DFT results

| Formula | Space group | Case | Functional | Remark | Result | expt. |
|---|---|---|---|---|---|---|
| TiV<sub>2</sub>Cl<sub>6</sub> | #162 | - | r²SCAN+U+rVV10 | - | stabilisation energy of non-collinear magnetic order with respect to the lowest-energy collinear order 0.0 meV per magnetic atom; frozen-geometry noncollinear (NCL) energy gain 0.0 meV per magnetic atom; energy gain of noncoplanar order over the lowest coplanar or collinear state 0.0 meV per magnetic atom; stabilisation energy of the lowest-energy order found (collinear or non-collinear) with respect to the candidate's own magnetic order 0.0 meV per magnetic atom; net magnetic moment per magnetic atom with unconstrained spin directions 1.33 Bohr magnetons; net magnetization μ₀M with unconstrained spin directions 0.23 T | - |
| Ag<sub>3</sub>AuSe<sub>2</sub> | #155 | - | DFT (r2SCAN) | - | volume 22.3 Å³ per atom | Ag3AuSe2 (I4132): volume = 20.52 Å³/atom (diffraction) |
| AgCdAlTe<sub>3</sub> | #8 | - | DFT (LDA) | doubtful: it includes the strain energy of another functional's geometry | heat of formation -0.24 eV atom⁻¹ | - |
| Sr<sub>2</sub>Fe<sub>2</sub>OS<sub>2</sub>F<sub>2</sub> | #139 | at 300 kelvin | DFT (r2SCAN) | - | upper cut-off frequency enclosing 50% of the integrated spectral thermal conductivity κ(ω) 64 cm-1; upper cut-off frequency enclosing 90% of the integrated spectral thermal conductivity κ(ω) 245 cm-1 | - |
| zinc-blende magnesium selenide | #216 | (001)-plane biaxial strain: -0.8% | PBEsol on HSE06 bands + SOC | - | isotropically averaged electron mobility μ<sub>e</sub> at room temperature 315.5 cm² V⁻¹ s⁻¹; mean mobility of electrons parallel to the strained plane at room temperature 315.6 cm² V⁻¹ s⁻¹; out-of-plane electron mobility at room temperature under in-plane strain 315.4 cm² V⁻¹ s⁻¹; μ<sub>p</sub> at room temperature (isotropic average) 15.85 cm² V⁻¹ s⁻¹; average hole mobility in the strained plane at room temperature 16.72 cm² V⁻¹ s⁻¹; out-of-plane hole mobility at room temperature (normal to the strain plane) 14.11 cm² V⁻¹ s⁻¹ | - |
| W<sub>2</sub>NiAl<sub>3</sub> | #166 | uniaxially strained by -1.5% along [0001] | CHGNet 0.3.0 (machine-learned potential) | - | lowest optical-branch frequency at the BZ center (negative for an imaginary mode) -84.05 cm-1 | - |
| Cs<sub>2</sub>SnSb<sub>2</sub>S<sub>6</sub> | #147 | - | r²SCAN+rVV10 | - | cesium electric field gradient (V<sub>zz</sub>) -4.98 ×10²¹ V/m²; EFG asymmetry (Cs) 0.00; magnitude of e²qQ/h at the Cs site 0.413 MHz; highest Cs NQR frequency 0.089 MHz; tin electric field gradient (V<sub>zz</sub>) -1.28 ×10²¹ V/m²; EFG asymmetry (Sn) 0.00 | - |
| Bi<sub>3</sub>SbO<sub>7</sub> | #2 | - | DFT (r2SCAN) | - | self-trapped electron level depth 1.20 eV; electron self-trapping energy 0.17 eV; depth of the self-trapped electron level on Bi 0.00 eV | - |
| lanthanum tritelluride | #63 | - | r²SCAN+rVV10 | - | 44 component of the elastic stiffness tensor in Voigt notation 14.3 GPa; 55 component of the elastic stiffness tensor in Voigt notation 51.6 GPa; 66 component of the elastic stiffness tensor in Voigt notation 14.1 GPa | - |
| Nb<sub>2</sub>Rh<sub>2</sub>InSb | #122 | - | DFT (r2SCAN) | - | heat of formation -0.54 eV atom⁻¹ | - |
| low cristobalite (silicon(IV) oxide) | - | - | GW (G₀W₀@r²SCAN) | - | calculated minimum vertical gap between the valence and conduction bands 9.60 eV; Z factor at the valence band edge 0.82; quasiparticle residue at the bottom of the conduction band 0.89 | SiO2 (P42/mnm): optical gap = 8.75 eV (single crystal, 290 K, optical absorption threshold) |
| Mo<sub>2</sub>Rh<sub>3</sub>Pt<sub>3</sub> | #6 | - | DFT (r2SCAN) | - | Re ε<sub>r</sub> at 633 nm wavelength 9.0; optical dielectric constant (imaginary part, 633 nm) 45 | - |
| Na<sub>3</sub>TlAt<sub>4</sub> | #65 | - | r²SCAN+rVV10 shifted to the HSE06 gap | - | n<sub>∞</sub> 2.15; optical dielectric constant 4.60; n(589 nm) 2.27; zero-frequency electronic birefringence Δn(0) 0.026; birefringence at 589 nm 0.036; V<sub>d</sub> 12 | - |
| SrMgCoF6 | P-31c | - | r²SCAN+U shifted to the HSE06 gap | - | threshold energy for direct absorption of 1 per micrometer 7.89 eV; calculated absorption onset energy minus bandgap 2.66 eV; threshold energy for direct absorption of 10 per micrometer 9.04 eV; 589 nm absorption coefficient due to k-conserving transitions 0.00 per μm; ideal PCE at 0.5 μm absorber thickness (direct transitions only) 0.0 % | - |
| interface between a-SiO<sub>0.8</sub>N<sub>0.8</sub> and monolayer WS<sub>2</sub> | - | - | dielectric-dependent PBE0 | a learned potential made the glass; this method failed its lab check | calculated forbidden gap width of the dielectric 6.428 eV | - |
| PdPtGaAl | #4 | (102) surface | DFT (r2SCAN) | - | electron work function 4.81 eV | - |
| MgCd2SeSTe | Cm, monoclinic | (001) in-plane biaxial strain of +1% | PET-OMat-S+D3(BJ) (machine-learned potential) | - | strain energy per atom 0.904 meV atom⁻¹; average in-plane normal stress (+ tensile, − compressive) 0.508 GPa | - |
| Pt on AlAs(110) | - | - | r²SCAN with HSE06 band edges | this method failed a lab check: a barrier's change between two contacts on one III–V crystal; this method failed a lab check: a barrier's change between two nitrides or other such compounds on Si or Ge | n-type Schottky barrier 1.04 eV; p-type Schottky barrier 0.95 eV | Pt on AlAs: Schottky barrier for electrons = 1 eV (n-type, typical value) |
| Rb<sub>2</sub>BaV<sub>3</sub>F<sub>12</sub> | #12 | - | r²SCAN+U | - | minimum V–F interatomic distance 1.88 Å; minimum Ba–F interatomic distance 2.64 Å; minimum Rb–F interatomic distance 2.68 Å | - |
| YSc2Mg | P4mm | - | DFT (r2SCAN) | - | calculated electronic band gap 0.00 eV | - |
| C6H11Cl3O2 | P21 | - | GW (G₀W₀@r²SCAN) | - | calculated minimum vertical gap between the valence and conduction bands 9.20 eV; Z factor at the valence band edge 0.82; quasiparticle residue at the bottom of the conduction band 0.84 | - |
| RbTbS<sub>2</sub> | #166 | - | r²SCAN+rVV10 | - | volume 27.1 Å³ per atom | volume = 27.48 Å³/atom (293 K, diffraction) |
| barium metagermanate | #2 | - | DFT (r2SCAN) | - | 44 component of the elastic stiffness tensor in Voigt notation 24.1 GPa; 55 component of the elastic stiffness tensor in Voigt notation 34.8 GPa; 66 component of the elastic stiffness tensor in Voigt notation 11.1 GPa; 14 component of the elastic stiffness tensor in Voigt notation -3.3 GPa; 15 component of the elastic stiffness tensor in Voigt notation 0.0 GPa; 16 component of the elastic stiffness tensor in Voigt notation 0.8 GPa | - |
| Hf<sub>4</sub>CN | #74 | - | DFT (r2SCAN) | - | incompressibility 163 GPa | - |